Formula, Space group, Method, Result, observed
CaCd₂P₂, "P3̄m1, No. 164", DFT (LDA), volume 20.9 Å³/atom, volume 22.28 Å³/atom (diffraction)
N₄S₄F₄, "P4̄2₁c, No. 114", r2SCAN+D4, calculated Eg (direct) 3.96 eV, -
K₃Na₃(NO₂)Br₅, "P1, No. 1", DFT-HSE06, calculated electronic band gap 4.63 eV, -
ordered TaAs₀.₇₅P₀.₂₅, "C2, No. 5", PET-OMAD-S (machine-learned potential), bulk modulus 186 GPa, -